Calculated properties

trigonal Mg3Sb2 (magnesium antimonide) (P-3m1, #164), (0001)-plane biaxial strain: -3% by DFT (PBEsol) => volume 24.7 Å³ per atom [experimental value: unstrained Mg3Sb2 (P-3m1): volume 26.18 Å³/atom (diffraction)]
hexagonal LiCdGa (P6/mmm, #191) by r2SCAN meta-GGA => volume 19.0 Å³ per atom